crystal	space group	system	theory	remark	result	experiment
O1 Se1 Sr1 Zn1	Cmc2₁, #36	-	r2SCAN meta-GGA	-	centre wavenumber of the strongest Raman band 201 cm^-1; percentage share of the strongest Raman line in the spectrum's area 17; scattering efficiency of the strongest Raman line 32 ×10⁻⁹ per cm per sr; Raman efficiency (total) 190 ×10⁻⁹ per cm per sr; ⟨ε∞⟩ 4.60	-
Bi1 Sc2 Sn3	I4₁/amd, #141	-	r2SCAN meta-GGA	-	bulk modulus B0 66 GPa	-
HgAlSbS	R3m	-	DFT-LDA	doubtful: it includes the strain energy of another functional's geometry	enthalpy of formation -0.32 eV/atom	-
Al1 Fe1 O4 Sr1	I-4, #82	-	r²SCAN+U	-	Vzz(Al) 1.03 ×10²¹ V/m²; asymmetry parameter η of the Al EFG tensor 0.00; Al NQCC (absolute value) 3.65 MHz; highest ν_NQR(Al) 1.10 MHz; Vzz(O) 2.81 ×10²¹ V/m²; asymmetry parameter η of the O EFG tensor 0.27	-
Au2 Bi1 Pd6	C2/m, #12	-	r2SCAN meta-GGA	-	mean interband ε″ (800–2500 nm) 61	-
Os1 P1 Ti1	P-62m, #189	-	r2SCAN meta-GGA	-	NN Os–P separation 2.37 Å; NN Ti–P separation 2.60 Å	-
O7 Sc3 W1	C222₁, #20	-	r²SCAN+U shifted to the HSE06 gap	-	computed E_onset − Eg 0.43 eV; direct absorption onset at α = 10 μm⁻¹ 3.86 eV; α at 589 nm (direct transitions only) 0.12 per μm; limiting efficiency of a 0.5-micrometre-thick solar cell based on the direct absorption spectrum 10.3 %	-
In6 La1 Y1	P4/mmm, #123	-	r2SCAN meta-GGA	-	plasma frequency 5.77 eV; rms electron group velocity at EF 8.03 ×10⁵ m/s; figure of merit ρ0λ 12.9 ×10⁻¹⁶ Ω m²; lowest Drude plasma frequency 5.73 eV; largest principal plasma frequency 5.85 eV; resistivity × MFP along the best axis 12.6 ×10⁻¹⁶ Ω m²	-
ceria (CeO₂)	-	-	r²SCAN+U	-	bulk modulus B0 192 GPa	bulk modulus 220 GPa (powder, high-pressure synchrotron X-ray diffraction)
Ba3 Ir1 K1 O6	R-3c, #167	-	r²SCAN shifted to the HSE06 gap	-	no(589 nm) 1.81; nc(589 nm) 1.66	-
Mo1 Ni1 Si1	Pnma, #62	-	r2SCAN meta-GGA	-	400–700 nm absorption cross section per volume of a sphere in water in the small-particle limit 13 μm²/μm³; 700–1350 nm absorption cross section per volume of a sphere in water in the small-particle limit 4.6 μm²/μm³	-
Bi2 Sr2 Te5	P-3m1, #164	-	G0W0 from r²SCAN	-	computed Eg^QP (G₀W₀) 1.09 eV	-
K2 Mg1 Sn1 Te4	I-42m, #121	-	HSE06 hybrid DFT	-	cell volume per atom 35.0 A^3/atom	-
Ga1 Mn1 O3	Cmcm, #63	-	r²SCAN+U shifted to the HSE06 gap	-	n (E ∥ a, λ = 589 nm) 2.29; real part of the refractive index for E ∥ b at 589 nm 2.01; nc(589 nm) 2.04	-
CuF3	C2/m	-	PBEsol+SOC	-	net spin moment 0.50 μB/atom	-
Cr1 S1 Te1	P3m1, #156	evaluated at temperature T = 300 K	r²SCAN+rVV10	-	median heat-carrier speed in the most thermally conductive direction 1.6 km s⁻¹; median lifetime of the phonons responsible for heat conduction along the easiest heat-flow direction 12 ps	-
Mg2 Sb2 Sr1	P-3m1, #164	interstitial Sb (Sbᵢ), under the most favorable growth conditions for the defect	r²SCAN+rVV10 with HSE06 band edges	further charges may be stable	formation energy (EF = Eg/2) 2.82 eV	-
Cu1 Ge4 Hf2	Cmcm, #63	-	r²SCAN+SOC	The undoped crystal's own electrons and holes change the coefficient by 10 μV/K or more up to 10²¹ per cm³ at 300 K, up to 10²¹ at 600 K and up to 10²¹ at 900 K, and the second set's often at heavier doping and lower temperature too. Those values hang on the overlap, and on giving electrons and holes the same relaxation time	undoped thermopower at room temperature with ∇T along a 8 μV/K; undoped thermopower at 600 K with ∇T along a 11 μV/K; undoped thermopower at 900 K with ∇T along a 13 μV/K	-
Ca1 Lu2 O4	Cmcm, #63	-	HSE06 hybrid DFT	-	computed bandgap energy 4.76 eV	-
Al7As5Sb2	R3m	-	r2SCAN meta-GGA	-	enthalpy of formation -0.49 eV/atom	-
Li2 Na1 O4 P1	Pnma, #62	hole-type charge carriers	HSE06+SOC	The holes are so heavy that they may hop rather than move in bands, which the calculation assumes	S (300 K, doping 1e+18 cm⁻³) 763 μV/K; S (300 K, doping 1e+19 cm⁻³) 565 μV/K; S (300 K, doping 1e+20 cm⁻³) 367 μV/K; S (300 K, doping 1e+21 cm⁻³) 174 μV/K	-
K1 O8 Pd1 S2	C2/m, #12	-	r2SCAN meta-GGA	-	Vzz(K) -2.16 ×10²¹ V/m²; asymmetry parameter η of the K EFG tensor 0.04; K NQCC (absolute value) 3.15 MHz; highest ν_NQR(K) 1.58 MHz; Vzz(S) -3.15 ×10²¹ V/m²; asymmetry parameter η of the S EFG tensor 0.45	-
glassy C₀.₄H₀.₃₈Si₀.₂₂ (ρ = 1.772 g/cm³)	-	-	r²SCAN+rVV10	a learned potential made the glass; this method failed its lab check; its conductivities tend to be low	Allen-Feldman thermal conductivity at room temperature 0.590 W/(m K); thermal diffusivity a (T = 300 K) 0.357 mm²/s	-
Cu1 Fe2 Zn1	Cmm2, #35	-	r2SCAN meta-GGA	-	plasma frequency 4.64 eV; rms electron group velocity at EF 5.19 ×10⁵ m/s; figure of merit ρ0λ 12.5 ×10⁻¹⁶ Ω m²; lowest Drude plasma frequency 2.37 eV; largest principal plasma frequency 5.59 eV; resistivity × MFP along the best axis 8.55 ×10⁻¹⁶ Ω m²	-
K4 Mn1 Mo3 O12	P-1, #2	-	r²SCAN+U	-	shear modulus μ 13.1 GPa; modulus of elasticity 33.8 GPa; negative ratio of transverse to axial strain 0.29; ρ 3.24 g/cm3; modulus of hydrostatic compression 25.3 GPa; universal anisotropy index A^U 1.3	-
Tl2CO3	C2/m	(001) surface, ending in O over Tl, from the bulk band edges	HSE06 hybrid DFT	-	surface ionization energy 6.19 eV	-
Nb1 Pt1 V2	P4₂/mmc, #131	-	r2SCAN meta-GGA	-	imaginary part of the interband dielectric function at 3 eV 17; imaginary part of the interband dielectric function at 5 eV 10	-
C₄H₁₂F₃FeN₂O₄S	P-1, #2	-	r²SCAN+rVV10	-	second-order elastic constant C11 77.9 GPa; second-order elastic constant C12 15.3 GPa; second-order elastic constant C13 20.2 GPa; second-order elastic constant C22 40.1 GPa; second-order elastic constant C23 17.3 GPa; second-order elastic constant C33 61.3 GPa	-
scotlandite (lead sulfite)	-	-	the study of doping limits (r²SCAN, against HSE06's band edges)	-	p-type dopability limit above the valence band edge 1.11 eV	-
Bi1 Pd5	C2/m, #12	-	r2SCAN meta-GGA	-	ρλ along the worst axis 19.7 ×10⁻¹⁶ Ω m²	-
Be13 Sr1	Fm-3c, #226	-	r2SCAN meta-GGA	-	plasma frequency 2.90 eV; rms electron group velocity at EF 5.57 ×10⁵ m/s; figure of merit ρ0λ 33.8 ×10⁻¹⁶ Ω m²	-
benitoite-type barium zirconium silicate	-	-	r2SCAN meta-GGA	without LO-TO splitting	maximum zone-center phonon frequency (no LO-TO splitting) 1120 cm^-1	-